First-principles data

In₃GaAsBi₃ in R3m, #160 by LDA → volume 32.8 Å³ per atom
monoclinic HfO₂ in P2₁/c, #14, Sc substituting for Hf (Sc_Hf) by PBE0 (remark: the host may rearrange around Sc_Hf(+1)) → transition level above valence band (+1/0) 0.65 eV
hexagonal LiO, uniaxially strained by +1.5% along [11̄00], zero transverse strain by PBEsol → calculated band gap 2.12 eV; vs observed: unstrained LiO (P63/mmc): optical gap 3.0 eV (powder, 295 K, UV/Vis diffuse reflectance)
PrRh₃C in Pm3̄m, #221 by r2SCAN → states at the Fermi level per eV per atom of its element (Pr 5d) 0.026, states at the Fermi level per eV per atom of its element (Rh 4d) 0.17, states at the Fermi level per eV per atom of its element (C 2p) 0.11
Bi₆Al₅IrW₆O₃₆ in P321, #150 by r2SCAN → density 8.09 g/cm³, cohesive energy 5.68 eV/atom
Tl₂ReCl₆ in Fm3̄m, #225 by BLYP (remark: not the ground state) → largest spin moment on one atom 2.101 μB
MgSiO₃ in Ibam, #72 by PBEsol → lowest optical phonon at the zone centre (negative if imaginary) 17.97 cm⁻¹
Ti2MnFe3 in P63/mmc, (11-21) surface by r2SCAN → surface energy 2.51 J/m²
CdSiSb₂ in I4̄2d, #122, Si-site vacancy (V_Si), at the defect's most favorable μ limit by r2SCAN+rVV10 with HSE06 band edges (remark: further charges may be stable) → formation energy with Fermi level at valence band top (charge +1) 1.64 eV, formation energy with Fermi level at valence band top (charge 0) 1.42 eV, formation energy with Fermi level at valence band top (charge -3) 2.85 eV, formation energy with Fermi level at valence band top (charge -4) 3.86 eV
Zr₄InC₂Sb in P6̄m2, #187 by r2SCAN → field gradient Vzz (In) -27.2 ×10²¹ V/m², field gradient's asymmetry (In) 0.00, quadrupole coupling size (In) 508 MHz, highest NQR line (In) 84.6 MHz, field gradient Vzz (C) 0.13 ×10²¹ V/m², field gradient's asymmetry (C) 0.00
Ba₂Ag₃In₄Ge in P4̄m2, #115 by r2SCAN → mean Bader charge (Ba) 1.28 e, mean Bader charge (Ag) -0.64 e, mean Bader charge (In) 0.00 e, mean Bader charge (Ge) -0.64 e
rutile GeO2 in P42/mnm, vacancy of Ge next to interstitial H by HSE06 (remark: the host may rearrange around v_Ge–H_i(0); v_Ge–H_i can rearrange into a lower defect; the host may rearrange around v_Ge(-1); v_Ge can rearrange into a lower defect) → binding energy (positive if they attract) (v_Ge(-1) + H_i(+1) → v_Ge–H_i(0)) 2.39 eV